DFT results

K$_{3}$Na$_{6}$As$_{2}$P (Immm) by DFT (PBEsol) -> calculated smallest direct gap 0.670 eV
MgAu2SiS2TeSe (Cc) by DFT (PBEsol) -> formation energy -0.27 eV/atom
Ag$_{2}$MgFeF$_{7}$ (Imma) by r²SCAN+U -> mean Bader charge (Ag) 0.82 e, mean Bader charge (Mg) 1.80 e, mean Bader charge (Fe) 2.15 e, mean Bader charge (F) -0.80 e
Sc2Mg2Zn (I4/mmm) by r2SCAN meta-GGA -> states at the Fermi level 0.70 per eV per atom
ErAs(100)/AlTaO$_{4}$(010) by r²SCAN+rVV10 with HSE06 band edges (remark: this method failed a lab check: a barrier's change between two metals on one substrate; 4f levels left out) -> electron barrier 0.79 eV, hole barrier 4.20 eV
Bi$_{2}$MoO$_{6}$ (Cmce) by r2SCAN meta-GGA -> volume 13.4 Å³/atom; vs observed: Bi2MoO6 (Pca21): volume = 13.62 Å³/atom (diffraction)
MgCoMn$_{3}$O$_{8}$ (R-3m) by r²SCAN+U -> effective density of valence states at 300 K 2.1e+20 per cm³, distance to the next valence band of its spin 0.07 eV, distance to the valence top of the other spin 0.18 eV
Na$_{3}$SbO$_{3}$ (I-43m), Cr-on-Sb substitution (Cr$_\text{Sb}$) by r²SCAN with HSE06 band edges -> transition level above valence band (+1/0) 1.21 eV, transition level below conduction band (+1/0) 2.88 eV, transition level above valence band (0/-1) 3.23 eV, transition level below conduction band (0/-1) 0.85 eV
GdRu$_{3}$B$_{2}$ (P6/mmm) by r2SCAN meta-GGA -> formation energy -0.48 eV/atom
Bi$_{11}$Co$_{2}$O$_{20}$ (P1) by r²SCAN+U -> net spin moment (with spin-orbit coupling) 1.00 μB per formula unit
Mg$_{4}$Ge$_{3}$Se$_{5}$Te$_{2}$ (R3m) by SevenNet-l3i5 (machine-learned potential) -> formation energy -0.66 eV/atom
Tb$_{2}$Ni$_{2}$In (Cmmm) by r2SCAN meta-GGA -> mean Bader charge (Tb) 1.42 e, mean Bader charge (Ni) -1.00 e, mean Bader charge (In) -0.86 e
La$_{2}$SnSb (Cmcm) by r²SCAN+rVV10 -> colour CIELAB (L*) 70, colour CIELAB (a*) 1, colour CIELAB (b*) 0.00, colour CIELAB (C*) 1
Zr$_{3}$SiSe (Cmcm), (001) plane strained biaxially by +0.8% by HISS -> volume 20.6 Å³/atom
Ca$_{2}$MnIr$_{4}$P$_{3}$ (P-4m2) by r2SCAN meta-GGA -> formation energy -0.88 eV/atom
K$_{2}$MgB$_{4}$N$_{4}$H$_{20}$ (I4$_{1}$/a) by r2SCAN meta-GGA -> energy above hull 34 meV/atom, cohesive energy 3.49 eV/atom, density 1.21 g/cm³
HfO2 (Pca21), Al on Hf's site next to Y on Hf's site by HSE06 hybrid DFT (remark: the host may rearrange around Al_Hf–Y_Hf(+2); the host may rearrange around Al_Hf–Y_Hf(+1)) -> transition level above valence band (+2/+1) 0.48 eV, transition level below conduction band (+2/+1) 5.61 eV
CaCu12 (I4/mmm) by r2SCAN meta-GGA -> bulk modulus 124 GPa
CuAlS$_{2}$(110) on a La$_{2}$Zr$_{2}$O$_{7}$(110) substrate by r²SCAN+rVV10 with HSE06 band edges -> valence offset (film less substrate) 1.77 eV, conduction offset (film less substrate) -0.64 eV
MgGeP2 (I-42d), (102) surface by r²SCAN+rVV10 -> surface energy 0.95 J/m2
ordered GeTe$_{0.5}$Se$_{0.5}$ (Pmc2$_{1}$) by r²SCAN with spin–orbit coupling (remark: The undoped crystal's own electrons and holes change the coefficient by 10 μV/K or more up to 10¹⁹ per cm³ at 600 K and up to 10²⁰ at 900 K, and the second set's often at heavier doping and lower temperature too. Those values hang on the gap, and on giving electrons and holes the same relaxation time. r2SCAN usually makes a gap too narrow. HSE06 gives these bands a gap of 0.36 eV) -> undoped Seebeck coefficient (300 K) 108 μV/K, undoped Seebeck coefficient (600 K) 70 μV/K, undoped Seebeck coefficient (900 K) 57 μV/K
Co$_{2}$TaAl$_{3}$ (Cmmm) by HISS -> calculated band gap 0.00 eV
YbFe$_{2}$O$_{4}$ (C2/m) by r²SCAN+U -> electrons per atom (filled shells, Yb 5d) 1.1, band centre from the Fermi level (filled shells, Yb 5d) -4.83 eV, electrons per atom (filled shells, Yb 4f) 13.3, band centre from the Fermi level (filled shells, Yb 4f) -1.73 eV, electrons per atom (filled shells, Fe 3d) 5.9, band centre from the Fermi level (filled shells, Fe 3d) -6.28 eV
CuAsS$_{2}$ (Pnma) by HSE06 hybrid DFT -> calculated band gap 1.16 eV
WB$_{2}$S$_{4}$ (P-3m1) by r²SCAN+rVV10 -> bulk modulus 59 GPa
SrAg$_{2}$SiTe$_{4}$ (I222), Ga-on-Si substitution (Ga$_\text{Si}$), substituted fraction x = 1/4 by optB88-vdW (remark: doubtful: it includes the strain energy of another functional's geometry) -> substitution energy -0.80 eV
La$_{2}$Ag$_{3}$Zn$_{4}$Ga (P-4m2) by r2SCAN meta-GGA -> resistivity times mean free path along worst axis 35.6 ×10⁻¹⁶ Ω m²
NiMnTe$_{4}$ (P2/m) by r²SCAN+rVV10 -> shear modulus 17.6 GPa, Young's modulus 46.6 GPa, Poisson ratio 0.33, density 7.05 g/cm³, hydrostatic bulk modulus 40.8 GPa, universal anisotropy index 2.7
ZrMnCoGe (F-43m), in the TiMnCoGe lattice by r2SCAN meta-GGA -> lowest optical phonon at the zone centre (negative if imaginary) 253.2 cm⁻¹
V$_{6}$CoIr (Pm-3) by r2SCAN meta-GGA -> electrons per atom (filled shells, V 3d) 4.0, band centre from the Fermi level (filled shells, V 3d) -1.89 eV, electrons per atom (filled shells, Co 3d) 7.8, band centre from the Fermi level (filled shells, Co 3d) -2.35 eV, electrons per atom (filled shells, Ir 5d) 7.8, band centre from the Fermi level (filled shells, Ir 5d) -4.15 eV
La$_{2}$BiCuS$_{5}$ (Pnma) by r2SCAN meta-GGA -> electron Frohlich coupling 2.46, electron polaron binding 78 meV, hole Frohlich coupling 1.68, hole polaron binding 53 meV, mean longitudinal polar phonon 31 meV
CaNi$_{2}$O$_{4}$ (P2/c) by r²SCAN+U -> effective density of valence states at 300 K 2.9e+20 per cm³, distance to the next valence band of its spin 0.00 eV, distance to the valence top of the other spin 0.09 eV